What is the first electron affinity of xenon? It is zero or negative, since the atom doesn't bind an extra electron.

The first electron affinity of cesium is 46 kJ/mol.

The first electron affinity of barium is 14 kJ/mol.

Tables give the first electron affinity of lanthanum as 54 kJ/mol.